Formula  Space group  Case  Functional  Remark  Result  expt.
Zr-Fe-Al compound Zr<sub>6</sub>FeAl<sub>2</sub>  P-62m, #189  (0001) face, terminated by half a layer of Zr<sub>3</sub>Fe, with Zr<sub>3</sub>Al<sub>2</sub> beneath  r2SCAN  -  Zr surface-atom displacement along the outward normal, referenced to the slab center -0.20 Å; Fe surface-atom displacement along the outward normal, referenced to the slab center -0.08 Å  -
sodium arsenide (Na<sub>3</sub>As)  P6<sub>3</sub>/mmc, #194  magnesium replacing sodium (Mg<sub>Na</sub>), crystallographic site 2b, atomic coordinates (0, 0, 0.25)  r2SCAN with HSE06 band edges  -  charge-state transition level (1+/0) referenced to the VBM 0.73 eV; charge-state transition level (1+/0) under the CBM 0.01 eV  -
rubidium uranium tin sulfide (Rb<sub>3</sub>USn<sub>2</sub>S<sub>6</sub>)  C2/m, #12  -  r2SCAN+rVV10  -  magnitude of the U spin magnetic moment with spin-orbit coupling 1.12 Bohr magnetons  -
B8N3P4As  Pmm2  -  PBEsol  -  formation energy per atom -0.27 eV atom⁻¹  -
cesium palladium sulfide (Cs<sub>2</sub>Pd<sub>3</sub>S<sub>4</sub>)  Fmmm, #69  -  r2SCAN+rVV10  -  energy above the convex hull 0.0 meV atom⁻¹; atomization energy per atom 3.92 eV atom⁻¹; density 5.08 g cm⁻³  Cs2Pd3S4 (C2/m): density = 4.93 g/cm³ (pycnometry)
Gd2Ni3Si5  Ibam  -  r2SCAN  -  nearest-neighbour bond length d(Ni–Si) 2.29 Å; nearest-neighbour bond length d(Gd–Si) 2.87 Å  -
Al2 As2 O7 Yb1  R32, #155  -  r2SCAN+SOC  -  valence-band spin splitting Δ<sub>v</sub> 0.00 meV; magnitude of the conduction-band spin splitting 17 meV  -
Al5 As3 Se3  Pm, #6  neutral arsenic vacancy (V<sub>As</sub>) (site 2 of 2), 33-atom supercell, elemental reference states  HSE06  doubtful: it includes the strain energy of another functional's geometry  defect formation enthalpy ΔH<sub>f</sub> 4.51 eV  -
Br1 Cl6 Mo1 Rb2  P1, #1  -  HSE06  -  calculated VBM–CBM gap 1.05 eV  -
Mg-Pt-Ga compound Mg<sub>6</sub>Pt<sub>2</sub>Ga  Immm, #71  -  r2SCAN  -  density of electronic states at ε<sub>F</sub> 0.41 per eV per atom  -
Cs-Au compound Cs<sub>35</sub>Au<sub>36</sub>  P-6m2, #187  -  r2SCAN  -  centroid of the occupied gold d states -4.25 eV  -
hafnium platinum sulfide (HfPt<sub>3</sub>S<sub>8</sub>)  C2/m, #12  atomically thin sheet, 1 monolayer  HISS  -  calculated direct band gap 2.534 eV; orientationally averaged effective hole mass (harmonic average) 0.813 mₑ  -
TiPtCuIn  F-43m  -  r2SCAN  -  formation energy per atom -0.53 eV atom⁻¹  -
SrCaSn  Pnma  N on Sn's site  r2SCAN with HSE06 band edges  -  zero-phonon line (ZPL) for hole capture at q = 0 0.39 eV; E<sub>rel</sub> (h⁺ capture at q = 0) 0.26 eV; average vibrational quantum for hole capture by a center of charge 0 25 meV; Huang–Rhys factor S (lower bound, hole capture, q = 0) 10.3; classical hole capture barrier (q = 0) 0.02 eV  -
Br1 F3 Rb1 Sb1  P-1, #2  -  r2SCAN  -  45 component of the elastic stiffness tensor in Voigt notation 0.3 GPa; 46 component of the elastic stiffness tensor in Voigt notation -1.7 GPa; 56 component of the elastic stiffness tensor in Voigt notation 1.0 GPa  -
Sc2Pt4AlSi3  P-4m2  -  r2SCAN  -  incompressibility 173 GPa  -
Sr2Zr3O8  C2/m  holes  HSE06+SOC  -  thermoelectric power (TEP) at 600 K with doping of 1e+18 per cubic centimetre 787 uV/K; thermoelectric power (TEP) at 600 K with doping of 1e+19 per cubic centimetre 589 uV/K; thermoelectric power (TEP) at 600 K with doping of 1e+20 per cubic centimetre 392 uV/K; thermoelectric power (TEP) at 600 K with doping of 1e+21 per cubic centimetre 202 uV/K  -
copper tantalum fluoride (CuTaF<sub>6</sub>)  R-3, #148  -  r2SCAN  -  energy above the convex hull 55 meV atom⁻¹; atomization energy per atom 5.05 eV atom⁻¹; density 5.32 g cm⁻³; formation energy E<sub>f</sub> calculated with spin–orbit coupling (SOC) -2.907 eV atom⁻¹  -
WPt3Ni  C2/c  -  HISS  -  calculated VBM–CBM gap 0.00 eV  -
wolframite-type MgWO<sub>4</sub>  P2/c, #13  vanadium replacing magnesium, 1 in every 4 substituted  HSE06  -  calculated largest spacing between adjacent energy levels near the Fermi level 3.003 eV; calculated E<sub>gap</sub> (HOMO-LUMO) 1.433 eV; total magnetic moment per cell 3 Bohr magnetons; maximum site-projected spin moment 2.508 Bohr magnetons  undoped MgWO4 (wolframite, monoclinic, P2/c): band gap = 4.06 eV
Ta-Pt-Cu compound TaPt<sub>2</sub>Cu  Pmmm, #47  -  HSE06  without LO-TO splitting  highest optical phonon frequency at Γ 194 cm⁻¹  -
Co-Al compound Co<sub>5</sub>Al  P-62m, #189  (10-10) face, 11.2 Å thin film  r2SCAN  -  density of states within about 0.2 eV of the Fermi energy 0.781 states/eV per atom; DOS spin polarization near E<sub>F</sub> -59.63 %; maximum site-projected spin moment 1.953 Bohr magnetons  -
Y-Zn-In compound Y<sub>2</sub>ZnIn  Fm-3m, #225  -  RPA@r2SCAN  -  formation energy per atom -0.52 eV atom⁻¹  -
Ag2 B1 Ga1 Se4  I-4, #82  -  r2SCAN  -  energy above the convex hull 29 meV atom⁻¹; atomization energy per atom 3.44 eV atom⁻¹; density 5.78 g cm⁻³  -
magnesium tin oxide (MgSnO<sub>2</sub>)  I4mm, #107  -  vdW-DF3-opt2  -  atomic volume 17.2 Å3/atom  -
cesium barium zinc fluoride (Cs<sub>2</sub>BaZnF<sub>6</sub>)  Fm-3m, #225  -  r2SCAN shifted to the HSE06 gap  -  direct absorption onset at α = 10 μm⁻¹ 9.30 eV; direct absorption coefficient at 589 nm 0.00 per μm; limiting efficiency of a 0.5-micrometre-thick solar cell based on the direct absorption spectrum 0.0 %  -
In7 N3 Sb4  R3, #146  -  PBEsol  -  lowest Γ-point phonon frequency excluding acoustic modes (imaginary reported as negative) 39.46 cm⁻¹  -
indium telluride (In<sub>3</sub>Te)  P4/mmm, #123  -  r2SCAN+rVV10  -  centre of gravity of the occupied Te 5p states with respect to the Fermi energy -2.90 eV  -
MnBiO3  Pm-3m  -  PBEsol+DMFT  -  largest paramagnetic-state d-shell local moment at long times 3.766 Bohr magnetons; max. instantaneous d moment 3.910 Bohr magnetons  -
Y-Cu-Zn-Al compound YCuZnAl<sub>2</sub>  I4mm, #107  -  LDA  -  formation energy per atom -0.47 eV atom⁻¹  -
ZnCd2C3N6  C2/m  -1% biaxial strain in the (010) plane  PBEsol  -  lowest Γ-point phonon frequency excluding acoustic modes (imaginary reported as negative) 85.65 cm⁻¹; mean clamped-ion dielectric constant 4.772; isotropically averaged refractive index n(λ → ∞) 2.184  -
Sb3SeBr4Cl3  P3m1  -  r2SCAN+rVV10  -  conduction-band density-of-states effective mass 0.78 mₑ; conduction band effective density of states N<sub>c</sub> at 300 K 1.7e+19 cm⁻³; energy separation to the next conduction band 0.41 eV; hole effective mass 3.3 mₑ; hole density-of-states effective mass 8.6 mₑ; effective density of states at the valence band edge at 300 K 6.3e+20 cm⁻³  -